Calculated properties

Formula & Symmetry & System & lab value & Functional & Remark & Result \\
\hline
Au5 Si1 & P1 & - & - & DFT-r2SCAN & - & D(EF) 0.23 per eV per atom \\
CsMnP & P4/nmm & - & - & r²SCAN+rVV10 & - & hole eff. mass (ab plane) 0.60 mₑ \\
Pt5 W1 & P-62m & +2% strain applied along the [1-100] axis & - & DFT-r2SCAN & - & lattice parameter a 4.878 angstrom; unit-cell edge length c 4.532 angstrom; mass per unit volume 20.90 g/cm³; average nearest-neighbor distance 2.747 angstrom; shortest center-to-vertex distance in the W coordination polyhedron 2.764 angstrom; longest W bond length in the first coordination shell 2.842 angstrom \\
Sr2Ag4Zn3 & Fmmm & - & - & DFT-r2SCAN & - & average volume of strontium atoms by Bader partitioning 19.0 Å3; average volume of silver atoms by Bader partitioning 23.9 Å3; average volume of zinc atoms by Bader partitioning 18.8 Å3 \\
zirconium(IV) sulfide & R-3m & - & ZrS2 (P-3m1): static permittivity = 34.5 (in the basal plane, infrared reflectivity) & r²SCAN and r²SCAN+rVV10 & - & static dielectric constant ε0 30.2 \\
amorphous Si58Ba26Zr16 oxide & - & - & - & r²SCAN+rVV10 & a learned potential made the glass; this method failed its lab check; its conductivities tend to be low & Allen-Feldman thermal conductivity at 100 K 0.318 W/(m·K); Allen-Feldman thermal conductivity at 150 K 0.411 W/(m·K); Allen-Feldman thermal conductivity at 200 K 0.473 W/(m·K); Allen-Feldman thermal conductivity at 250 K 0.518 W/(m·K); Allen-Feldman thermal conductivity at 400 K 0.599 W/(m·K); Allen-Feldman thermal conductivity at 500 K 0.629 W/(m·K) \\
SrCa2PN & P4/mmm & electrons & - & HSE06+SOC & - & thermopower at room temperature for a doping level of 1e+18 cm⁻³ -358 uV/K; thermopower at room temperature for a doping level of 1e+19 cm⁻³ -173 uV/K; thermopower at room temperature for a doping level of 1e+20 cm⁻³ -53 uV/K \\
TiBi & P4/nmm & - & - & r²SCAN+rVV10 & - & enthalpy of formation -0.23 eV/atom \\
Ge4 Ni2 Sn1 Y4 & C2/m & - & - & DFT-r2SCAN & - & absorptive part ε2 of the interband dielectric function averaged from 800 to 2500 nm 35 \\
Ba2 Cu1 Rh1 Zn6 & Fm-3m & - & - & DFT-r2SCAN & - & Ba 5p electron count per atom (filled states) 6.0; centroid of the occupied Ba 5p PDOS (EF = 0) -14.21 eV; Rh 4d electron count per atom (filled states) 8.9; centroid of the occupied Rh 4d PDOS (EF = 0) -2.65 eV; Cu 3d electron count per atom (filled states) 9.8; centroid of the occupied Cu 3d PDOS (EF = 0) -3.71 eV \\
VSbO2 & C2/m & - & - & r²SCAN+U & - & Fermi-level density of states g(EF) in the presence of SOC 0.29 per eV per atom \\
calcite-type aluminum orthoborate & - & - & - & HSE06+BSE & - & exciton binding energy (lowest direct state) 1.382 eV; optical reflectivity at a wavelength of 589 nm 7.795 %; n at 589 nm 1.775 \\
C3 Na2 O2 & C2/c & - & - & DFT-r2SCAN & - & r.m.s. amplitude of vibration of sodium parallel to the a axis at 298 K 0.154 angstrom; rms displacement of Na along the b axis at 298 K 0.127 angstrom; r.m.s. amplitude of thermal vibration of Na along the c-axis at T = 298 K 0.144 angstrom; r.m.s. amplitude of vibration of carbon parallel to the a axis at 298 K 0.144 angstrom; rms displacement of C along the b axis at 298 K 0.102 angstrom; r.m.s. amplitude of thermal vibration of C along the c-axis at T = 298 K 0.136 angstrom \\
BaS3 & P21212 & - & - & r²SCAN+rVV10 & - & square root of the per-axis mean-square displacement (MSD) of Ba at 0 K 0.043 angstrom; square root of the per-axis mean-square displacement (MSD) of S at 0 K 0.060 angstrom \\
Hf1 Pt4 Sb4 Ti2 & I-42m & holes & - & r²SCAN+SOC & The undoped crystal's own electrons and holes change the coefficient by 10 μV/K or more up to 10¹⁹ per cm³ at 900 K, and the second set's often at heavier doping and lower temperature too. Those values hang on the gap, and on giving electrons and holes the same relaxation time. HSE06 gives these bands a gap of 1.36 eV & peak thermoelectric power factor per relaxation time at room temperature 15 ×10¹⁰ W/(m K² s); peak thermoelectric power factor per relaxation time at 600 K 34 ×10¹⁰ W/(m K² s); peak thermoelectric power factor per relaxation time at 900 K 46 ×10¹⁰ W/(m K² s) \\
Ca2 In1 Zn2 & P4/mbm & - & - & r²SCAN+SOC & - & electronic DOS in a window of about ±0.4 eV centered on the Fermi energy 0.541 states/eV per atom \\
Al8 Li2 Ni1 & P4/mmm & - & - & DFT-r2SCAN & - & real part ε1 of the complex permittivity for 633 nm light -21; Im(ε) at 633 nm 32 \\
Cu1 Mg4 O5 & I4/m & - & - & r²SCAN+U & - & largest atom-resolved magnetic moment 0.68 Bohr magnetons; net magnetization 0.00 T; E(lowest non-FM order) − E(FM) -113 meV per magnetic atom \\
Cd1 Li2 S4 Si1 & Pmn2_1 & Cd_{Li}, in the growth limit that most favours this defect & - & r²SCAN with HSE06 band edges & - & midgap formation energy -0.01 eV \\
arsenic selenide & C2/m & As_{i}, in the growth limit that most favours this defect & - & r²SCAN+rVV10 with HSE06 band edges & further charges may be stable & ΔEf(q = +3) with the Fermi energy at the VBM 0.21 eV; ΔEf(q = +2) with the Fermi energy at the VBM 1.12 eV; ΔEf(q = +1) with the Fermi energy at the VBM 1.84 eV \\
LiCuNp2O2Te2 & P-4m2 & - & - & DFT-r2SCAN & - & hole eff. mass (ab plane) 4.7 mₑ \\
Ag1 Bi1 Mg2 & P4/mmm & - & - & DFT-r2SCAN & - & Fermi-level density of states g(EF) in the presence of SOC 0.37 per eV per atom \\
As22 Ba13 Si6 Sn8 & I-42m & Ba_{Sn}, in the growth limit that most favours this defect & - & r²SCAN+rVV10 with HSE06 band edges & - & ΔEf(q = +2) with the Fermi energy at the VBM 1.36 eV; ΔEf(q = 0) with the Fermi energy at the VBM 0.93 eV \\
Mg1 Pd12 Ti3 & P4/mmm & - & - & DFT-r2SCAN & - & calculated energy gap 0.00 eV \\
Ca1 Cu2 O3 & Cmmm & - & - & DFT-r2SCAN & - & energy above the hull (EAH) 41 meV per atom; cohesion energy 4.63 eV/atom; mass per unit volume 5.03 g/cm³ \\
C40 TaSi2 & P6222 & - & - & DFT-r2SCAN & - & partial DOS of Ta 5d states at EF per eV and Ta atom 0.65; partial DOS of Si 3p states at EF per eV and Si atom 0.11 \\
Fe1 La4 Sb2 Se10 & Pbcm & - & volume = 25.19 Å³/atom (293 K, diffraction) & PBE+D3 & D3 may have made this false & average volume per atom 24.7 Å3/atom \\
Fe2 Gd2 I1 & P6_3/mmc & - & - & DFT-r2SCAN & - & optical reflectivity R at 450 nm 40 %; optical reflectivity R at 550 nm 41 %; optical reflectivity R at 633 nm 39 %; optical reflectivity R at 650 nm 39 % \\
Cs1 In1 O2 & I-42d & - & - & DFT-HSE06 & - & calculated energy gap 3.41 eV \\
La1 Pd1 Si2 & Cmcm & - & - & DFT-r2SCAN & - & ρλ product along the least favorable axis 26.6 ×10⁻¹⁶ Ω m² \\
Zr0.25W0.75S2 & R3m & disordered solid solution & - & r²SCAN+rVV10 & - & average volume per atom 19.0 Å3/atom \\
P2 S6 Sr2 & P2_1/c & at T = 300 K & - & DFT-r2SCAN & - & median phonon mean free path for heat conduction 38 nm; median vg of heat-carrying phonons 2.4 km/s; median phonon lifetime (heat-carrying modes) 12 ps \\